First-principles data

Compound; Space group; Case; Theory; Volume per atom [Å³ per atom]; experiment
RhPt2Zn; Cmmm, #65; -; r2SCAN+SOC; 14; -
molybdenum; -; -; DFT-r2SCAN; 16; volume = 15.58 Å³/atom (diffraction)
Hf4MnRh3; P4/mmm, #123; -; DFT-r2SCAN; 17; -
NaCu2VSe4; P-42m, #111; -; DFT-PBEsol; 27; -
Li3Mn2CrO6; C2/m; -; r2SCAN+U; 9; -
VWMoMn; P42/mmc; +1% uniaxial strain along [001]; DFT-r2SCAN; 14; -
Ba3SrNb2O9; P-3m1, #164; under biaxial strain of -1.5% in the (10-10) plane; DFT-HSE06; 15; unstrained Ba3SrNb2O9 (P63/mmc): volume = 16.33 Å³/atom (diffraction)
ytterbium nickel borocarbide; I4/mmm, #139; -; DFT-r2SCAN; 11; -
AlBiSe; P21/m, #11; -; HSE06+D3(BJ); 27; -
Rb2VBr4Cl2; I4/mmm, #139; -; r2SCAN+U+rVV10; 29; -
calcium thioaluminate; I422, #97; -; revTPSS; 22; -
AuIn2BiSe2; I-4m2, #119; -; DFT-PBEsol; 30; -
Sc(OH)2Cl; P21/m, #11; -; r2SCAN+rVV10; 10; -
TixHf1−xSi (x = 0.75); Pnma, #62; substitutionally disordered alloy; DFT-r2SCAN; 15; -
TiSi2-type titanium digermanide; -; under biaxial strain of -2% in the (100) plane; MS-PBEl; 15; unstrained TiGe2 (Fddd): volume = 15.97 Å³/atom (diffraction)
C11H11N5O4; P-1, #2; -; r2SCAN+rVV10; 9; -
KLaSi2O6; Fm-3m, #225; -; r2SCAN+D3(BJ); 10; -
CsCoC4O4; I-4, #82; -; PET-OMat-S (machine-learned potential); 20; -
Ti2NbZn3; P4/mmm, #123; -; DFT-r2SCAN; 16; -
Cu2InGaTe4; Pmm2, #25; -; PET-OMat-S (machine-learned potential); 30; -
YAgAs2; P4/nmm; -; DFT-r2SCAN; 21; -
LaCuZn2Ge; Fmm2, #42; -; GAM; 20; -
AgNi2Au2Sn; Imm2; -; WC; 16; -
lanthanum sesquitelluride; Fddd, #70; -; PET-OMat-S (machine-learned potential); 42; -